We ran r2SCAN+rVV10 on P42/mnm MoO2(100) on P4/mmm CoPt(100) and found that its work of separation is 1.59 J/m², its shortest distance across is 1.81 Å and its contact potential is 1.87 eV.
When Sn(PF6)F [P1] is calculated with r2SCAN+rVV10 and r2SCAN, the largest longitudinal e is 0.99 C/m², the largest longitudinal d is 37.9 pC/N, the largest shear d is 50.0 pC/N, the size of hydrostatic d is 27.8 pC/N, the largest longitudinal g is 238 mV m/N and the largest thickness coupling k2 is 19.5 %.
We ran r²SCAN on ScAgGe2 (scandium silver germanide) [P4/mmm] and found that its bulk modulus is 92 GPa.
When Ge(Te) in MgZnTe2 (magnesium zinc telluride) [P-4m2] is calculated with r2SCAN+rVV10, against HSE06's band edges, the defect's donor level, below the conduction-band bottom is 2.23 eV, the defect's acceptor level, above the valence-band top is 1.09 eV and the defect's deepest level, from the nearer band edge is 1.09 eV.
When rock-salt tin antimonide is calculated with r2SCAN+rVV10, the states at Fermi level with spin-orbit coupling is 0.37 per eV per atom.
When a neutral La vacancy in LaIrSi3 [I4mm] (La-rich) is calculated with r²SCAN, the formation energy is 4.62 eV.
When Bi2CdRhO6 [R3] is calculated with r²SCAN, the electrons per atom (filled shells, Rh 4d) is 7.1, the band centre from the Fermi level (filled shells, Rh 4d) is -2.99 eV, the electrons per atom (filled shells, O 2p) is 5.0 and the band centre from the Fermi level (filled shells, O 2p) is -3.69 eV.
When PrPtSb (praseodymium platinum antimonide) [P63mc] is calculated with r²SCAN, the permittivity at 633 nm (ε1) is 4.2 and the permittivity at 633 nm (ε2) is 18.
When a disordered solid solution of RuSi1−xGex (x = 0.25) [P213] is calculated with r²SCAN, the volume is 13.3 Å³ per atom.
When SrZnO2 (strontium zinc oxide) [I-42d] is calculated with r²SCAN, the electron density of states mass is 0.36 m_e, the effective density of conduction states at 300 K is 5.4e+18 per cm³, the distance to the next conduction band is 2.35 eV, the hole mass is 1.7 m_e, the hole density of states mass is 1.9 m_e and the effective density of valence states at 300 K is 6.4e+19 per cm³.
We ran r2SCAN + spin-orbit coupling on Cu2HfTe3 (copper hafnium telluride) [C2/m] (remark: The undoped crystal's own electrons and holes change the coefficient by 10 μV/K or more up to 10¹⁹ per cm³ at 300 K, up to 10¹⁹ at 600 K and up to 10²⁰ at 900 K, and the second set's often at heavier doping and lower temperature too. Those values, of which some even have their sign reversed, hang on the gap, and on giving electrons and holes the same relaxation time. r2SCAN usually makes a gap too narrow. HSE06 gives these bands a gap of 0.41 eV) and found that its undoped conductivity over relaxation time (third, 300 K) is 0.099 ×10¹⁸ per Ω m s, its undoped conductivity over relaxation time (third, 600 K) is 0.63 ×10¹⁸ per Ω m s and its undoped conductivity over relaxation time (third, 900 K) is 1.4 ×10¹⁸ per Ω m s.
When ZrCo6Ge6 (zirconium cobalt germanide) [P6/mmm] is calculated with r²SCAN, the field gradient Vzz (Zr) is -6.48 ×10²¹ V/m², the field gradient's asymmetry (Zr) is 0.00, the quadrupole coupling size (Zr) is 27.6 MHz, the highest NQR line (Zr) is 8.28 MHz, the field gradient Vzz (Co) is -1.08 ×10²¹ V/m² and the field gradient's asymmetry (Co) is 0.90.
When KHC2O4 (potassium hydrogen oxalate) [P21/c] is calculated with r2SCAN+rVV10, the energy above hull is 82 meV/atom, the cohesive energy is 5.18 eV/atom and the density is 2.21 g/cm³.
We ran r²SCAN on BaCaSi (barium calcium silicide) [Pnma] and found that its bulk modulus is 33 GPa.
When SrGaSn5 [R3m] is calculated with r²SCAN, the volume is 32.3 Å³ per atom.
When Sc12Cu5In [Immm] is calculated with r²SCAN, the absorption of a small sphere in water (400 to 700 nm) is 23 μm²/μm³ and the absorption of a small sphere in water (700 to 1350 nm) is 5.0 μm²/μm³.
When Ca4IrCu [C2/c] is calculated with r²SCAN, the resistivity times mean free path along worst axis is 35.0 ×10⁻¹⁶ Ω m².
We ran r2SCAN+rVV10 on YVS4 (yttrium vanadium sulfide) [P-1] and found that its field gradient Vzz (Y) is 3.17 ×10²¹ V/m², its field gradient's asymmetry (Y) is 0.32, its field gradient Vzz (V) is -3.13 ×10²¹ V/m², its field gradient's asymmetry (V) is 0.53, its quadrupole coupling size (V) is 3.93 MHz and its highest NQR line (V) is 0.818 MHz.
We ran MACE-MPA-0 (machine-learned potential) on BaCaLa2O5 (barium calcium lanthanum oxide) [Immm] (remark: without LO-TO splitting) and found that its highest zone-center phonon is 656 cm⁻¹.
We ran r2SCAN+rVV10 shifted to the HSE06 gap on Cs3Pb2PaTe6 [C2/m] and found that its refractive index at 589 nm (perpendicular to the ab plane) is 2.72, its refractive index at 589 nm (along b) is 3.39 and its refractive index at 589 nm (along a) is 3.40.
When CaCu2Si2 (calcium copper silicide) [P4/nmm] is calculated with r²SCAN, the volume is 16.0 Å³ per atom. In experiments on CaCu2Si2 (I4/mmm), the volume is 16.32 Å³/atom (diffraction).
When the (10-10) surface of La9In3C2 [P-3m1] (ending in LaIn over 2 La) is calculated with r²SCAN, the work function is 3.09 eV.
When AgHg2InS4 [I-42m] is calculated with r2SCAN+rVV10, the rms displacement at 298 K (Ag, c) is 0.194 Å, the rms displacement at 298 K (Ag, perpendicular to c) is 0.201 Å, the rms displacement at 298 K (Hg, c) is 0.205 Å, the rms displacement at 298 K (Hg, perpendicular to c) is 0.193 Å, the rms displacement at 298 K (In, c) is 0.123 Å and the rms displacement at 298 K (In, perpendicular to c) is 0.133 Å.
When Hg4Sn4S2Te5Se [P2/m] is calculated with PET-OMat-S (machine-learned potential), the bulk modulus is 45 GPa.
We ran r²SCAN on BaSrCuGe (barium strontium copper germanide) [R3m] and found that its resistivity from phonons at 300 K (in the basal plane) is 43.03 μΩ cm, its resistivity from phonons at 300 K (along c) is 213.1 μΩ cm, its electron-phonon coupling constant λ is 0.335 and its electrons' mean free path at 300 K is 5.981 nm.
When Ti3Tc2Sn intermetallic [P-3m1] is calculated with HSE06 with spin-orbit coupling, the band gap by HSE06 with spin-orbit coupling is 0.00 eV and the inversion energy by HSE06 (negative if inverted) is -1.62 eV.
We ran HSE06 on C on As's site in MgGa2SnAs4 [I-42m] and found that its transition level above valence band (0/-1) is 0.03 eV and its transition level below conduction band (0/-1) is 1.14 eV.
When Y3PSe2 [P-3m1] is calculated with r²SCAN, the phonon-limited resistivity at 300 K is 25.3 μΩ cm.
We ran PBE0 on the (W(Hf)–Ba(Hf)) defect complex in monoclinic hafnium oxide [P21/c] (remark: the host may rearrange around Ba_Hf–W_Hf(+2); the host may rearrange around Ba_Hf(0)) and found that its binding energy (positive if they attract) (Ba_Hf(0) + W_Hf(+2) → Ba_Hf–W_Hf(+2)) is -0.16 eV.
We ran PET-MAD-S 1.6 (machine-learned potential) on SrAg2PbS4 (strontium silver lead sulfide) [I-42m] (+1.5% uniaxial deformation along [100]) and found that its volume is 23.9 Å³ per atom.
When MgPdP (magnesium palladium phosphide) [F-43m] is calculated with r²SCAN, the volume is 16.9 Å³ per atom.
When Y2Pt10Cd3Ga intermetallic [Amm2] is calculated with PET-OMat-S (machine-learned potential) (remark: without LO-TO splitting), the highest zone-center phonon is 194 cm⁻¹.